Calculated properties

According to MACE-MPA-0 (machine-learned potential), MgHg3S4 (Pm) has a shear modulus (Hill average) of 14.96 GPa and a Young's modulus (Hill average) of 40.76 GPa.

According to DFT (PBEsol), nitratine (sodium nitrate) (#167) has a shear modulus (Hill average) of 13.93 GPa, a Young's modulus (Hill average) of 36.01 GPa, an elastic constant C11 of 62.45 GPa, an elastic constant C12 of 22.47 GPa and an elastic constant C13 of 18.60 GPa. Experimentally, NaNO3 (R-3c) has a shear modulus of 12 GPa (nitratine, single crystal, 298 K, isotropic average), a C11 of 54.6 GPa (nitratine, single crystal, 298 K), a C12 of 18.9 GPa (nitratine, single crystal, 298 K) and a C13 of 17.96 GPa (ultrasonic).